Calculated properties

a hybrid's calculation of manganese's light (HSE06 ΔSCF on r²SCAN+U's structure, scaled to measurement) predicts that orthorhombic calcium hafnate (ion: Mn2+) has a photon energy of Mn(II) emission of 1.87 eV.